First-principles data

revTPSS gives RhPb in P6/mmm a formation enthalpy of -0.04 eV per atom. Experimentally, it has a formation enthalpy of -33 kJ/mol (high-temperature direct synthesis calorimetry).
DFT-r2SCAN gives albite (AlNaO8Si3) an average on-site harmonic force constant for sodium of 39 N/m, an average on-site harmonic force constant for aluminum of 479 N/m, an average on-site harmonic force constant for silicon of 784 N/m and an average on-site harmonic force constant for oxygen of 381 N/m.
DFT-HSE06 gives a statistically disordered mixed crystal of Ba0.5Sr1.5ZnWO6 in Fm-3m (remark: The cell didn't keep the structure that is given, since the atoms of one kind of site moved 0.25 Å together, so its values are those of a distorted form) a gap from the valence-band maximum to the Γ-point conduction-band edge of 4.82 eV and an E_c(L) − E_VBM of 4.95 eV.
r2SCAN+rVV10 shifted to the HSE06 gap gives AgMgGaSe3 in Cm a real part of the refractive index for E ∥ b at 589 nm of 2.38, a 589 nm refractive index along an indicatrix axis inclined at 48° to a of 2.72 and a refractive index at 23° from [001] at a wavelength of 589 nm of 2.82.